According to r2SCAN, rhombohedral Sc8C3OS4 in No. 166 has a reflectance (450 nm) of 33 %, a reflectance (550 nm) of 33 %, a reflectance (633 nm) of 28 % and a reflectance (650 nm) of 27 %. According to r2SCAN, tetragonal SrPtZnAl2 intermetallic in No. 107 has an elastic constant (C11) of 112 GPa, an elastic constant (C12) of 46.2 GPa, an elastic constant (C13) of 61.6 GPa, an elastic constant (C33) of 118 GPa, an elastic constant (C44) of 46.0 GPa and an elastic constant (C66) of 28.2 GPa. At the r2SCAN level, the (100) surface of La4Mg7Ge6 in C2/m (ending in La over Mg) shows an outer atoms move out from slab middle (La) of -0.09 Å. According to r2SCAN, tetragonal palladium copper antimonide (Pd9CuSb2) in No. 123 has a plasma frequency of 2.87 eV, a rms Fermi velocity of 2.88 ×10⁵ m/s, a resistivity times mean free path of 19.6 ×10⁻¹⁶ Ω m², a lowest plasma frequency of 2.68 eV, a highest plasma frequency of 2.96 eV and a resistivity times mean free path along best axis of 19.2 ×10⁻¹⁶ Ω m². At the r²SCAN shifted to the HSE06 gap level, orthorhombic rubidium scandium fluoride (RbSc3F10) in No. 51 shows an onset of direct absorption at 1 per μm of 8.72 eV, a theoretical onset above band gap of 0.49 eV, an onset of direct absorption at 10 per μm of 9.20 eV, a direct absorption at 589 nm of 0.00 per μm and an efficiency of an ideal solar cell 0.5 μm thick by direct absorption of 0.0 %. According to Boltzmann equation in the hybrid HSE06, Y2MoO6 in C2/c has a share of the lattice thermal conductivity that is tunnelling between modes at 300 K by the Boltzmann equation in HSE06 of 23.53 %, a ratio of the best direction's lattice thermal conductivity to the worst's at 300 K by the Boltzmann equation in HSE06 of 1.39, a lattice thermal conductivity in its worst direction at 300 K by the Boltzmann equation in HSE06 of 2.34 W/(m K), a mean width of the phonons, as a share of their frequency, at 300 K by the Boltzmann equation in HSE06 of 2.55 % and a mean lattice thermal conductivity in HSE06 at 300 K of 2.71 W/(m K). At the r2SCAN level, rhombohedral Nb6Zn7 intermetallic in No. 166 shows a theoretical band gap of 0.0 eV. At the a search for surface states (r²SCAN) level, arsenopyrite-type RuSbTe (remark: may differ on a face or cut of like energy) shows a theoretical part of the gap that surface states fill of 0.69 eV. At the r2SCAN level, Ag and Sn on each other's sites in BaAg2Sn2 in I4/mmm (charge: 0) shows an energy to exchange two nearby atoms of 0.54 eV. At the r²SCAN+rVV10 level, orthorhombic TaF5 (tantalum pentafluoride) in No. 62 shows an energy above hull of 16 meV/atom, a cohesive energy of 5.60 eV/atom, a density of 5.07 g/cm³ and a formation energy with spin-orbit coupling of -3.469 eV/atom. As measured, TaF5 (C2/m) has a density of 4.981 g/cm³ and a formation enthalpy of -1903 kJ/mol (at 298 K). At the r²SCAN+rVV10 level, rhombohedral Sc3Te2S2 in No. 166 shows a bulk modulus of 42 GPa. At the r2SCAN level, orthorhombic CaRh intermetallic in No. 63 shows a spin polarisation of the current, negative for the minority spin of 0.00 %, a lowest plasma frequency of any direction of 1.19 eV, a highest plasma frequency of any direction of 5.07 eV, a resistivity times mean free path of 16.9 10⁻¹⁶ Ω m², a resistivity times mean free path, along the best axis of 11.0 10⁻¹⁶ Ω m² and a resistivity times mean free path, along the worst axis of 160.8 10⁻¹⁶ Ω m². At the r²SCAN+rVV10 with HSE06 band edges level, a Cu3NbS4(110)/MgF2(100) junction shows a valence offset (film less substrate) of 5.66 eV and a conduction offset (film less substrate) of -1.39 eV. At the r2SCAN level, monoclinic Sr2ZnIn3 intermetallic in No. 8 shows a mean interband ε2 from 800 to 2500 nm of 23. According to SCAN, rhombohedral Co4P4Se3S in No. 146 (on the lattice of Rh4P4Se3S) has a theoretical band gap of 1.1 eV. According to r²SCAN + SOC, orthorhombic Co5Ni6Rh intermetallic in No. 65 has a spin magnetisation of 1.34 T. At the r²SCAN+rVV10 level, YMoB4 in Pbam shows a shear modulus of 202 GPa and a Young's modulus of 466 GPa. At the r2SCAN level, a TaNi2/GaAs(001) Schottky contact shows an interface energy of 1.14 J/m². At the r²SCAN+rVV10 level, monoclinic C7H5BiMoO2 in No. 15 shows a quadrupole coupling size (Bi) of 565 MHz and a highest NQR line (Bi) of 87.9 MHz. At the r2SCAN level, cubic magnesium rhodium arsenide (Mg4Rh7As6) in No. 229 shows an absorption of a small sphere in water (400 to 700 nm) of 14 μm²/μm³ and an absorption of a small sphere in water (700 to 1350 nm) of 4.7 μm²/μm³. According to HSE06, trigonal cesium mercury gallium iodide (CsHgGa2I8) in No. 147 has a sizes of the largest moments within atomic spheres (Hg) of 0.36 μB. At the r2SCAN level, a (1 1 2) slab of orthorhombic hafnium tantalum silicide (HfTaSi) in No. 62 shows a surface energy of 2.5 J/m². At the r²SCAN+rVV10 level, triclinic cesium indium sulfide (Cs4In2S5) in No. 2 shows a theoretical least direct gap of 2.68 eV. According to HSE06 + SOC, the junction between Si1−xGex (x = 0.75) and Si0.78125Ge0.125Sn0.09375, coherently strained to (001)-oriented Ge has an electron barrier from the first layer into the second of -0.378 eV, a hole barrier from the first layer into the second of 0.213 eV, a theoretical first layer's gap of 0.788 eV and a theoretical second layer's gap of 0.623 eV.